Simulation summary

[PET-OMat-S (machine-learned potential)] tetragonal GaIn2NSb2 in P-4m2 (remark: without LO-TO splitting): highest Γ-point phonon frequency = 361 cm⁻¹
[r2SCAN] Zr5AlPb3 in P63/mcm: Pb 6p orbital occupancy per atom = 2.9, Pb 6p-band center vs. E_F (occupied states) = -2.57 eV
[HSE06] monoclinic Ga2Y4O in P21/m (remark: without scattering by electrons; metallic, and in good metals electrons carry most of the heat; the lattice part leaves out scattering by electrons, so may be too high): a-axis lattice thermal conductivity at 300 K (BTE, HSE06) = 2.72 W/(m K), phononic thermal conductivity κ_ph parallel to the crystallographic b axis at 300 K from the BTE at the HSE06 level = 2.26 W/(m K), κ_L,c (300 K, BTE, HSE06) = 3.39 W/(m K), isotropic average of κ_l at 300 K in the absence of isotopic disorder (HSE06 Boltzmann transport calculation) = 2.75 W/(m K), lattice contribution to the thermal conductivity at 300 K, maximum over all directions (Boltzmann transport, HSE06) = 3.40 W/(m K)
[r2SCAN] cubic FeEuKH6 in F-43m: energy above the convex hull = 23 meV atom⁻¹, atomization energy per atom = 2.75 eV atom⁻¹, crystallographic density D_x = 4.04 g/cm³
[r²SCAN+rVV10] PtRhTe2 in R3m: Drude plasma energy ħΩ_p = 5.98 eV, root-mean-square Fermi velocity = 7.59 ×10⁵ m/s, ρ_0λ product = 10.8 ×10⁻¹⁶ Ω m², ω_p,min = 4.32 eV, highest plasma frequency ω_p in any direction = 6.65 eV, resistivity × MFP along the best axis = 8.90 ×10⁻¹⁶ Ω m²
[r2SCAN] trigonal TiSc2Ag2S6 in P-31m: conduction-band Fröhlich electron–phonon coupling constant = 0.982, stabilisation energy of the electron polaron = 36 meV, e⁻ polaron eff. mass = 0.83 m_0, valence-band Fröhlich constant = 0.731, hole polaron binding energy = 26 meV, hole effective mass including the polaron correction = 0.49 m_0
[BLYP] chalcopyrite AlCuS2 in I-42d: V/N = 19.7 Å3/atom; vs measured: volume 18.57 Å³/atom (diffraction)
[r2SCAN] monoclinic Sn2Co2Y in P21/m: DOS at E_F = 0.62 per eV per atom
[r²SCAN with HSE06 band edges] tetragonal GeSiS4 in I-4, substitutional nitrogen on the sulfur site (N_S), at the chemical potential limit most favorable to the defect: formation energy in the +1 charge state with the Fermi level at the valence band maximum = 2.65 eV, formation energy in the 0 charge state with the Fermi level at the valence band maximum = 2.96 eV, formation energy in the -1 charge state with the Fermi level at the valence band maximum = 4.15 eV
[LDA] infinite-layer CuSrO2, +1.2% [110] uniaxial strain: density of states N(E) averaged over approximately E_F ± 0.2 eV = 0.184 states/eV per atom, average v_F = 6.593 10⁵ m/s
[BEEF-vdW] rhombohedral ZrSc6Sr7O18 in R-3, compare: mixture: formation energy calculated with the BEEF-vdW functional = -3.242 eV atom⁻¹, σ(ΔE_f) over the BEEF-vdW ensemble = 0.328 eV atom⁻¹, ensemble error estimate for the energy with respect to the mixture of competing phases = 19 meV atom⁻¹, fraction of ensemble samples in which its formation from the competing phases is energetically favourable = 1 %
[r2SCAN] orthorhombic Y4SrBaO8 in Pmc21: electron m* (∥ a) = 0.43 m_0, electron effective mass along the b axis = 1.3 m_0, electron effective mass along [001] = 1.3 m_0